DFT results

Calculations on tetragonal SnGaCu2Ba (P4/nmm) with r2SCAN yield an ωp of 4.27 eV, an rms electron group velocity at EF of 5.49 ×10⁵ m/s, a resistivity–mean free path product (ρλ) of 18.4 ×10⁻¹⁶ Ω m², a lowest Drude plasma frequency of 1.86 eV, a max. plasma freq. of 5.06 eV and a ρλ product along the best axis of 13.6 ×10⁻¹⁶ Ω m².
With r2SCAN, we obtain for cubic SnBi12O20 (I23) (remark: signs depend on the cell's orientation) an electronic contribution to the Pockels coefficient r41 of 0.38 pm/V.
Calculations on BaN2Br2 (P-3m1) with r²SCAN+rVV10 yield a principal component of the electric field gradient at the barium site of 4.31 ×10²¹ V/m², a Ba quadrupolar asymmetry parameter ηQ of 0.00, a magnitude of e²qQ/h at the Ba site of 24.6 MHz, a highest-frequency Ba NQR line of 12.3 MHz, a principal component of the electric field gradient at the nitrogen site of -10.7 ×10²¹ V/m² and a N quadrupolar asymmetry parameter ηQ of 0.00.
Calculations on PdP2 (Pa-3) with r2SCAN (remark: may be too low, without LO-TO splitting) yield a maximum phonon frequency of 500 cm-1.
Calculations on the (10-10) surface of Tl2ZrF6 (P-3m1) (5.3 Å film) with AM05 yield a surface IP of 7.3 eV.
Calculations on a Zr_Bi center in orthorhombic bismuth oxide iodate (BiO(IO3)) (Pca21) (at the chemical potentials of the host's decomposition phases) with r²SCAN+rVV10 with HSE06 band edges yield an energy of defect formation with the Fermi level at the gap centre of 1.58 eV.
Calculations on rhombohedral BAl6P6As (R3m) with r²SCAN+SOC (remark: doubtful: it includes the strain energy of another functional's geometry) yield an E_f of -0.6 eV/atom.
Calculations on tetragonal AlHg2AgS4 (I-42m) with r2SCAN (remark: signs depend on the cell's orientation) yield a piezoelectric charge coefficient d14 of -34.0 pC/N and a piezoelectric charge coefficient d36 of -13.9 pC/N.
With LDA, we obtain for WRh2Al3 (P4/mmm) an electronic DOS in a window of about ±0.2 eV centered on the Fermi energy of 0.641 states/eV per atom.
With SevenNet-0 (machine-learned potential), we obtain for monoclinic Ta2YLaO8 (P2) (1/1 SL) an E_f of -3.3 eV/atom.
Calculations on orthorhombic Ir3Ru2Y2B4 (Fmmm) with r2SCAN yield an elastic stiffness constant C44 of 95.8 GPa, an elastic stiffness constant C55 of 113 GPa and an elastic stiffness constant C66 of 101 GPa.
With r²SCAN+rVV10, we obtain for tetragonal BiLa4Sb2 (I-42d) a d ln μ/d ln V of the magnetic moment μ of 19.5 and an inverse volume compressibility of 50.2 GPa.
With HSE06 + SOC, we obtain for tetragonal ordered In0.5Al0.5Te (I4/mcm) an intrinsic Seebeck coefficient along the a axis at 300 K of 169 uV/K, an intrinsic Seebeck coefficient along the a axis at 600 K of 125 uV/K, an intrinsic Seebeck coefficient along the a axis at 900 K of 99 uV/K, an intrinsic Seebeck coefficient along the c axis at 300 K of -241 uV/K, an intrinsic Seebeck coefficient along the c axis at 600 K of -219 uV/K and an intrinsic Seebeck coefficient along the c axis at 900 K of -215 uV/K.
Calculations on monoclinic HfCu2TeSeS (C2/m) with r2SCAN yield a mean atomic volume of 23 A^3/atom.
With r2SCAN, we obtain for triclinic tetrasodium orthosilicate (Na4SiO4) (P-1) an elastic stiffness constant C24 of 9.3 GPa, an elastic stiffness constant C25 of 5.4 GPa, an elastic stiffness constant C26 of 3.8 GPa, an elastic stiffness constant C34 of -11.8 GPa, an elastic stiffness constant C35 of -1.1 GPa and an elastic stiffness constant C36 of 4.3 GPa.
With r²SCAN+U and HSE06, we obtain for BiNiO3 (R3) an optical dielectric constant of 6.31, an ionic permittivity of 12.8, a refractive index of 2.51, a birefringence δ of 0.066, a reflectivity below the band gap of 0.185 and an electronic polarizability αe of 9.39 Å³ per formula unit.
With PBEsol, we obtain for WRh3 (Pm-3m) an electronic DOS in a window of about ±0.2 eV centered on the Fermi energy of 0.738 states/eV per atom, an average band velocity magnitude at EF of 3.881 10⁵ m/s, a Hill shear modulus of 177.1 GPa, an E_VRH of 448.5 GPa, a C11 of 503.2 GPa and a C12 of 227.5 GPa.
With r2SCAN, we obtain for orthorhombic TlK3F4 (Amm2) a Bader partial charge averaged over K sites of 0.87 e, a Bader partial charge averaged over Tl sites of 0.81 e and a Bader partial charge averaged over F sites of -0.86 e.
With r2SCAN, we obtain for cubic Fe13Ge3 (Pm-3m) a total magnetic moment per atom of 2.1 μB per atom.
With HSE06, we obtain for tetragonal WSrS4 (I41/a) a calculated minimum direct band gap of 2.096 eV.
Calculations on orthorhombic CaSr2P4 (Fdd2) with r²SCAN+rVV10 shifted to the HSE06 gap yield a refractive index in the long-wavelength limit of 2.95, an optical dielectric constant of 8.69, a 589 nm refractive index of 3.46, a long-wavelength birefringence of 0.301, a 589 nm birefringence of 0.955 and a direct absorption onset at α = 1 μm⁻¹ of 1.78 eV.
Calculations on monoclinic Ag2CeTl2S4 (C2/m) with r²SCAN+rVV10 yield a bulk modulus B0 of 46 GPa.
Calculations on USb2 (P4/nmm) with r2SCAN yield an E_f of -0.5 eV/atom. When USb2 (P4/nmm) is measured, the formation enthalpy is -175.7 kJ/mol (298.15 K, National Bureau of Standards evaluation of thermochemical data).
With r2SCAN, we obtain for Zr4Co2Zn5 (P2/m) an elastic stiffness constant C11 of 169 GPa, an elastic stiffness constant C12 of 75.9 GPa, an elastic stiffness constant C13 of 80.2 GPa, an elastic stiffness constant C22 of 128 GPa, an elastic stiffness constant C23 of 87.5 GPa and an elastic stiffness constant C33 of 176 GPa.